formula & symmetry & functional & calculated minimum vertical gap between the valence and conduction bands [eV] & observed \\
\hline
RbGeF3 & P21/m & HSE06 & 4.63 & - \\
tetragonal cadmium indium sulfide & I-4, No. 82 & r2SCAN & 1.97 & CdIn2S4 (spinel, Fd-3m): smallest direct gap = 2.62 eV (300 K, allowed transition, optical) \\
Hg4O2BrF & P-1 & HSE06 & 2.66 & - \\
triclinic CuHgAlBr6 & P1, No. 1 & HSE06 & 3.25 & - \\
rhombohedral BaSrTaSbO6 & R3, No. 146 & HSE06 & 4.11 & - \\
monoclinic Cr2WMoO8 & P2, No. 3 & HSE06 & 1.60 & - \\
trigonal magnesium orthosilicate & P-3m1, No. 164 & HSE06 & 6.67 & Mg2SiO4 (forsterite, Pnma): band gap = 7.8 eV \\
BaTiSi2O7 & P4bm & HSE06 & 5.27 & - \\
monoclinic LiH2Cl3 & C2/c, No. 15 & HSE06 & 7.19 & - \\
monoclinic BaBOF3 & P2_1, No. 4 & PBE & 6.78 & - \\
NbSeCl & R3m & HSE06 & 1.17 & - \\
monoclinic Hf3Se2S4 & C2/m, No. 12 & HSE06 & 2.21 & - \\
tetragonal Ga4GeS4 & I-4, No. 82 & r2SCAN & 2.30 & - \\
trigonal Tl2MgS2 & P-3m1, No. 164 & r2SCAN+rVV10 & 2.05 & - \\
rhombohedral Y6WO12 & R-3, No. 148 & HSE06 & 4.63 & - \\
triclinic PtSc6Cl10 & P-1, No. 2 & HSE06 & 1.33 & - \\
matlockite (PbClF) & P4/nmm & r2SCAN+rVV10 & 3.89 & band gap = 5.2 eV (single crystal, reflection spectroscopy) \\
NbV(BO3)2 & P-1 & r2SCAN+U & 0.61 & - \\
TlLuTeSe & P21/m & HSE06 & 1.99 & - \\
hexagonal CsK2Bi & P6_3mc, No. 186 & HSE06 & 0.55 & - \\
MnO2 & P2/m & r2SCAN+U & 1.38 & MnO2 (pyrolusite, P42/mnm): band gap = 0.25 eV \\
zirconium nickel tin half-Heusler & - & r2SCAN+rVV10 & 1.16 & smallest direct gap = 1.0 eV (half-Heusler, single crystal, optical reflectivity with Kramers-Kronig analysis) \\
LiHg2Br5 & Cm & HSE06 & 3.20 & - \\
trigonal HfSeS & P3m1, No. 156 & LDA & 1.40 & - \\